DFT results

With rVV10, we obtain for a nanosheet of monoclinic Hf2TiSnS8 (C2/m) (2L) a surface electron affinity of 6.0 eV.
With r2SCAN+rVV10, we obtain for C18H8B2N4S4 (P-1) a field gradient Vzz (B) of 2.68 ×10²¹ V/m², a field gradient's asymmetry (B) of 0.85, a quadrupole coupling size (B) of 2.63 MHz and a highest NQR line (B) of 1.47 MHz.
Calculations on Ag2HgSnSe4 (Pmn21) with r2SCAN+rVV10 yield an interband ε2 (0.5 eV) of 2.8, an interband ε2 (0.75 eV) of 2.8, an interband ε2 (1 eV) of 2.7, an interband ε2 (1.25 eV) of 2.9, an interband ε2 (1.5 eV) of 3.2 and an interband ε2 (2 eV) of 3.8.
With PBEsol+D3, we obtain for orthorhombic ZnCl2 (Pnnm) a calculated band gap of 3.2 eV.
Calculations on monoclinic CsUOBr4 (C2/m) with r2SCAN+rVV10 shifted to the HSE06 gap yield a refractive index at 589 nm (along b) of 1.86, a refractive index at 589 nm (at 35° from a) of 1.97 and a refractive index at 589 nm (at 15° from c) of 2.01.
With r2SCAN+rVV10 shifted to the HSE06 gap, we obtain for monoclinic PS3F (Pc) an onset of direct absorption at 1 per μm of 3.26 eV, a calculated onset above band gap of 0.13 eV, an onset of direct absorption at 10 per μm of 3.93 eV, a direct absorption at 589 nm of 0.00 per μm and an efficiency of an ideal solar cell 0.5 μm thick by direct absorption of 2.3 %.
With r²SCAN, we obtain for LaIrAl2 (Cmcm) an absorption of a small sphere in water (400 to 700 nm) of 18 μm²/μm³ and an absorption of a small sphere in water (700 to 1350 nm) of 6.2 μm²/μm³.
Calculations on GaSb with r2SCAN+rVV10 yield a shear modulus of 34.9 GPa, a Young's modulus of 86.7 GPa, a Poisson ratio of 0.24, a density of 5.59 g/cm³, a hydrostatic bulk modulus of 55.9 GPa and a universal anisotropy index of 0.43. Experiment gives it a shear modulus of 34 GPa (polycrystal, 298 K), a Young's modulus of 88 GPa (zincblende, isotropic polycrystal average), a Poisson's ratio of 0.3 (sphalerite), a density of 5.6 g/cm³ (solid at its melting point) and a bulk modulus of 56.3 GPa (zincblende).
Calculations on rhombohedral RbKSrCr2O8 (R3m) (+4.5% isotropic strain within the (0001) plane) with r²SCAN yield a volume of 16 Å³/atom.
Calculations on triclinic Zn16RhSi15O48 (P1) with r²SCAN (remark: the magnetic order is undecided) yield a largest atomic moment of 0.50 μB, a magnetisation of 0.01 T and a lead of parallel spins over the best other order of 0.0 meV per magnetic atom.
With r²SCAN, we obtain for orthorhombic PtGe2 (Pnnm) an elastic constant (C11) of 248 GPa, an elastic constant (C12) of 116 GPa, an elastic constant (C13) of 93.7 GPa, an elastic constant (C22) of 253 GPa, an elastic constant (C23) of 83.7 GPa and an elastic constant (C33) of 134 GPa.
Calculations on cubic YMn3Al4O12 (Im-3) with r2SCAN+U (remark: without LO-TO splitting) yield a highest zone-center phonon frequency of 700 cm-1.
Calculations on monoclinic La3Cu2Ga4 (Cm) with r²SCAN yield an electrons per atom (filled shells, Ga 4s) of 1.1, a band centre from the Fermi level (filled shells, Ga 4s) of -6.27 eV, an electrons per atom (filled shells, Ga 4p) of 2.2 and a band centre from the Fermi level (filled shells, Ga 4p) of -2.15 eV.
Calculations on orthorhombic Rb2CoCrS4 (Fddd) with r2SCAN+rVV10 yield a volume of 26 Å³/atom.
Calculations on orthorhombic Sr5YZn6 (Cmmm) with r²SCAN yield a colour CIELAB (L*) of 79, a colour CIELAB (a*) of -2, a colour CIELAB (b*) of -4 and a colour CIELAB (C*) of 4.
With r²SCAN, we obtain for monoclinic Ta3Te4 (C2/m) a resistivity times mean free path along worst axis of 44.7 ×10⁻¹⁶ Ω m².
With r²SCAN, we obtain for tetragonal ZnPt(CN)4 (P42/mcm) an electronic permittivity of 2.68, an ionic permittivity of 0.73, a refractive index of 1.64, a birefringence of 0.134, a reflectance below the gap of 0.058 and an electronic polarisability of 16.5 Å³ per formula unit.
Calculations on orthorhombic La3Zn2Sn2 (Immm) with r²SCAN (remark: metallic, and in good metals electrons carry most of the heat) yield a bulk over shear modulus of 1.67, a longitudinal sound speed of 4.01 km/s, a transverse sound speed of 2.31 km/s, a mean sound speed of 2.57 km/s, a Debye temperature of 250 K and a minimum lattice thermal conductivity of 0.51 W/(m K).
Calculations on monoclinic HfTiCSi (Pm) (+3% biaxial (100) strain at constant perpendicular cell length) with GGA-PBEsol yield a calculated band gap of 0.0 eV.
Calculations on monoclinic NiAu5In4 (C2/m) with GGA-PBEsol (remark: without LO-TO splitting) yield a highest zone-center phonon frequency of 202 cm-1.
Calculations on Y4CoIn3 (P4/mmm) with r²SCAN yield a states at the Fermi level of 0.36 per eV per atom.
With GGA-PBEsol, we obtain for orthorhombic KAsHf2O6 (Amm2) (at 3 GPa) a calculated smallest direct gap of 3.760 eV.
With r²SCAN, we obtain for tetragonal Y2RuGa4Ge2 (I4/mmm) a formation energy of -0.6 eV/atom.
Calculations on tetragonal Co4PdAl5 (P4/mmm) with MACE-MPA-0 (machine-learned potential) yield a volume of 12 Å³/atom.
With r²SCAN, we obtain for cubic GdPtSb (F-43m) (at T = 600 K) a median free path (heat carriers) of 10 nm, a median speed (heat carriers) of 1.9 km/s and a median lifetime (heat carriers) of 5.6 ps.
Calculations on a statistically disordered mixed crystal of Cr1.5Mo1.5Ge (Pm-3n) with r²SCAN yield a formation energy of 0.0 eV/atom.
Calculations on tetragonal Cu2ZnSnS4 (P-42c) with r²SCAN (remark: without LO-TO splitting) yield a highest zone-center phonon frequency of 357 cm-1. As measured, Cu2ZnSnS4 (I-4) has a highest zone-centre phonon of 352 cm⁻¹ (single crystal, polarised Raman scattering).
Calculations on an isolated In impurity in alpha-SnO (P4/nmm) with r2SCAN+rVV10 (remark: it replaces Sn) yield a heat of solution at saturation of 0.45 eV and a change of volume of -5.9 Å³ per solute atom.
With r2SCAN+rVV10, we obtain for tetragonal Li2Cu3 (I4/mmm) a density of 5.59 g/cm³, an energy above competing phases of 62 meV/atom, a cohesive energy of 3.07 eV/atom and a states at Fermi level of 0.29 per eV per atom.
Calculations on trigonal Ga2AlAsSb2 (P3m1) (uniaxial [0001] strain of +2.25%, laterally clamped) with GGA-PBEsol yield a lowest optical phonon at the zone centre (negative if imaginary) of 44.57 cm⁻¹.
Calculations on tetragonal TaNbSi2As2 (P4mm) with r²SCAN yield a plasma frequency of 2.40 eV, a rms Fermi velocity of 4.11 ×10⁵ m/s, a resistivity times mean free path of 38.5 ×10⁻¹⁶ Ω m², a lowest plasma frequency of 2.36 eV, a highest plasma frequency of 2.48 eV and a resistivity times mean free path along best axis of 38.4 ×10⁻¹⁶ Ω m².
Calculations on ZrW2O8 (P213) with r²SCAN yield a rms displacement along one axis at 0 K (Zr) of 0.035 Å, a rms displacement along one axis at 0 K (W) of 0.032 Å and a rms displacement along one axis at 0 K (O) of 0.069 Å.